DFT results

[r²SCAN+rVV10] RbBeI3 (space group C2/m): constant-volume heat capacity at 50 K = 74.5 J/(mol K), constant-volume heat capacity at 100 K = 94.5 J/(mol K), constant-volume heat capacity at 200 K = 110.0 J/(mol K), constant-volume heat capacity at 298 K = 116.5 J/(mol K), constant-volume heat capacity at 600 K = 122.5 J/(mol K), constant-volume heat capacity at 1000 K = 124.0 J/(mol K)
[r²SCAN+rVV10] orthorhombic AgYBaTe2S (space group Cmcm): constant-volume heat capacity at 50 K = 71.4 J/(mol K), constant-volume heat capacity at 100 K = 116.4 J/(mol K), constant-volume heat capacity at 200 K = 139.2 J/(mol K), constant-volume heat capacity at 298 K = 144.6 J/(mol K), constant-volume heat capacity at 600 K = 148.2 J/(mol K), constant-volume heat capacity at 1000 K = 149.4 J/(mol K)
[r²SCAN+rVV10] triclinic AuAs2F12 (space group P-1): constant-volume heat capacity at 50 K = 76 J/(mol K), constant-volume heat capacity at 100 K = 141 J/(mol K), constant-volume heat capacity at 200 K = 238 J/(mol K), constant-volume heat capacity at 298 K = 291 J/(mol K), constant-volume heat capacity at 600 K = 348 J/(mol K), constant-volume heat capacity at 1000 K = 364 J/(mol K)
[r²SCAN+rVV10] monoclinic AuAgBaGeSe4 (space group C2): constant-volume heat capacity at 50 K = 97.6 J/(mol K), constant-volume heat capacity at 100 K = 150.4 J/(mol K), constant-volume heat capacity at 200 K = 183.2 J/(mol K), constant-volume heat capacity at 298 K = 192.0 J/(mol K), constant-volume heat capacity at 600 K = 197.6 J/(mol K), constant-volume heat capacity at 1000 K = 199.2 J/(mol K)
[DFT-r2SCAN] rhombohedral Al4NiYGe2 (space group R-3m): constant-volume heat capacity at 50 K = 32.8 J/(mol K), constant-volume heat capacity at 100 K = 96.8 J/(mol K), constant-volume heat capacity at 200 K = 160.0 J/(mol K), constant-volume heat capacity at 298 K = 180.0 J/(mol K), constant-volume heat capacity at 600 K = 194.4 J/(mol K), constant-volume heat capacity at 1000 K = 197.6 J/(mol K)
[DFT-r2SCAN] tetragonal Au2CaO4 (space group I4_1/a): constant-volume heat capacity at 50 K = 25.9 J/(mol K), constant-volume heat capacity at 100 K = 61.6 J/(mol K), constant-volume heat capacity at 200 K = 109.9 J/(mol K), constant-volume heat capacity at 298 K = 135.8 J/(mol K), constant-volume heat capacity at 600 K = 163.1 J/(mol K), constant-volume heat capacity at 1000 K = 170.1 J/(mol K)
[DFT-r2SCAN] monoclinic Cu2AgF6 (space group C2/m): constant-volume heat capacity at 50 K = 45.9 J/(mol K), constant-volume heat capacity at 100 K = 107.1 J/(mol K), constant-volume heat capacity at 200 K = 172.8 J/(mol K), constant-volume heat capacity at 298 K = 197.1 J/(mol K), constant-volume heat capacity at 600 K = 216.9 J/(mol K), constant-volume heat capacity at 1000 K = 221.4 J/(mol K)
[DFT-r2SCAN] tetragonal CuAg2PS4 (space group I-4): constant-volume heat capacity at 50 K = 65.6 J/(mol K), constant-volume heat capacity at 100 K = 112.0 J/(mol K), constant-volume heat capacity at 200 K = 160.0 J/(mol K), constant-volume heat capacity at 298 K = 178.4 J/(mol K), constant-volume heat capacity at 600 K = 193.6 J/(mol K), constant-volume heat capacity at 1000 K = 197.6 J/(mol K)
[DFT-r2SCAN] Cu2ZnSnS4 (space group P-42c): constant-volume heat capacity at 50 K = 56.0 J/(mol K), constant-volume heat capacity at 100 K = 110.4 J/(mol K), constant-volume heat capacity at 200 K = 164.0 J/(mol K), constant-volume heat capacity at 298 K = 181.6 J/(mol K), constant-volume heat capacity at 600 K = 195.2 J/(mol K), constant-volume heat capacity at 1000 K = 197.6 J/(mol K) [observed: Cu2ZnSnS4 (I-4): heat capacity = 190 J/(mol K) (polycrystal, 295 K, relaxation calorimetry)]
[r²SCAN+rVV10] rock salt RbCl: constant-volume heat capacity at 50 K = 27.4 J/(mol K), constant-volume heat capacity at 100 K = 41.8 J/(mol K), constant-volume heat capacity at 200 K = 47.6 J/(mol K), constant-volume heat capacity at 298 K = 48.8 J/(mol K), constant-volume heat capacity at 600 K = 49.6 J/(mol K), constant-volume heat capacity at 1000 K = 49.8 J/(mol K) [observed: heat capacity = 52.38 J/(mol K) (298 K)]
[DFT-r2SCAN] SrSb2O6 (space group P63/mcm): constant-volume heat capacity at 50 K = 27.9 J/(mol K), constant-volume heat capacity at 100 K = 68.4 J/(mol K), constant-volume heat capacity at 200 K = 128.7 J/(mol K), constant-volume heat capacity at 298 K = 165.6 J/(mol K), constant-volume heat capacity at 600 K = 206.1 J/(mol K), constant-volume heat capacity at 1000 K = 217.8 J/(mol K)
[DFT-r2SCAN] monoclinic Mo2MnMgN4 (space group P2/c): constant-volume heat capacity at 50 K = 9.6 J/(mol K), constant-volume heat capacity at 100 K = 41.6 J/(mol K), constant-volume heat capacity at 200 K = 103.2 J/(mol K), constant-volume heat capacity at 298 K = 141.6 J/(mol K), constant-volume heat capacity at 600 K = 181.6 J/(mol K), constant-volume heat capacity at 1000 K = 192.8 J/(mol K)